Simulation summary

- Bi2MnTe4 (R-3m): PBE0 spin moment of Mn 4.60 μB [lab value: ordered moment 4.04 μB (for Mn, 10 K, neutron powder diffraction)]
- rhodochrosite (MnCO3): r2SCAN spin moment of Mn 4.27 μB [lab value: ordered moment 5 μB (calcite, for Mn)]
- pyrophanite (MnTiO3) (R-3): vdW-DF-cx spin moment of Mn 3.86 μB [lab value: ordered moment 4.55 μB (for Mn, at 4.2 K, by neutron diffraction)]